We ran DFT-PBEsol on ordered Cd$_{0.6}$Zn$_{0.4}$Se$_{0.6}$Te$_{0.4}$ in R3m and found that its density of states within about 0.2 eV of the Fermi level is 0.288 states/eV per atom.
We ran DFT-r2SCAN on Ba$_3$Mg$_2$Zn$_4$ in C2/m and found that its field gradient Vzz (Mg) is -0.97 ×10²¹ V/m², its field gradient's asymmetry (Mg) is 0.02, its quadrupole coupling size (Mg) is 4.68 MHz and its highest NQR line (Mg) is 1.41 MHz.
We ran vdW-DF2 on Mg$_2$HgBN$_3$ in I4/mmm and found that its volume is 13.1 Å³ per atom.
When Sr$_3$O(OH)$_4$ in P-3m1 is calculated with DFT-HSE06, the calculated band gap is 5.01 eV.
When Cu$_3$GaTe$_4$ in I-42m is calculated with DFT-PBEsol, the formation energy is -0.12 eV per atom.
We ran r²SCAN with spin–orbit coupling on holes in barium tetraphosphate in P-1 (remark: The holes are so heavy that they may hop rather than move in bands, which the calculation assumes) and found that its Seebeck coefficient at 900 K (doping 1e+18 per cm³) is 814 μV/K, its Seebeck coefficient at 900 K (doping 1e+19 per cm³) is 616 μV/K, its Seebeck coefficient at 900 K (doping 1e+20 per cm³) is 418 μV/K and its Seebeck coefficient at 900 K (doping 1e+21 per cm³) is 221 μV/K.
We ran DFT-r2SCAN on scandium selenite in P6$_3$/m and found that its electron Frohlich coupling is 3.04, its electron polaron binding is 225 meV, its electron polaron mass is 2.6 m_e, its hole Frohlich coupling is 6.81 and its mean longitudinal polar phonon is 71 meV.
When orthorhombic AlO$_2$H (100) with a tetragonal InGaSb$_2$ (001) [zincblende (100)] overlayer is calculated with r²SCAN+rVV10, the work of separation is 0.40 J/m², the shortest distance across is 2.50 Å and the interface dipole is 0.11 eV.
We ran DFT-r2SCAN on copper cobalt tin sulfide in I-42m and found that its field gradient Vzz (Cu) is -1.05 ×10²¹ V/m², its field gradient's asymmetry (Cu) is 0.10, its quadrupole coupling size (Cu) is 5.58 MHz, its highest NQR line (Cu) is 2.79 MHz, its field gradient Vzz (Co) is 1.59 ×10²¹ V/m² and its field gradient's asymmetry (Co) is 0.04.
When the (103) surface of BaZn2P2 in I4/mmm (ending in Zn over P, from the bulk band edges) is calculated with DFT-r2SCAN, the surface ionization energy is 3.79 eV. Experiment gives BaZn2P2 (I4/mmm) a surface ionisation energy of 4.9 eV (powder, photoelectron yield spectroscopy).
When C7H5ClO3 in P21/c is calculated with r²SCAN+rVV10, the distance to the next valence band is 0.00 eV.
When CaNiAl3 in Pnma is calculated with DFT-r2SCAN, the shear modulus is 52.4 GPa, the Young's modulus is 129 GPa, the Poisson ratio is 0.23, the density is 3.35 g/cm³, the hydrostatic bulk modulus is 80.4 GPa and the universal anisotropy index is 0.34.
We ran DFT-r2SCAN on a random alloy of Sr$_x$Ca$_{1-x}$Ta$_2$O$_6$ (x = 0.917) in Pnma and found that its formation energy is -3.29 eV per atom.
When NbPd2Al in P4/mmm (at 8 GPa) is calculated with DFT-PBEsol, the lowest optical phonon at the zone centre (negative if imaginary) is 126.0 cm⁻¹.
When CsTl$_2$PuBr$_6$ in P2$_1$/c is calculated with r²SCAN+U, the electrons per atom (filled shells, Cs 5p) is 6.0, the band centre from the valence band top (filled shells, Cs 5p) is -7.62 eV, the electrons per atom (filled shells, Tl 6s) is 1.9, the band centre from the valence band top (filled shells, Tl 6s) is -3.94 eV, the electrons per atom (filled shells, Tl 6p) is 0.7 and the electrons per atom (filled shells, Pu 6d) is 1.8.
We ran r²SCAN+SOC on the Ti$_2$Pt (100) surface in I4/mmm (11.0 Å slab) and found that its work function is 3.75 eV.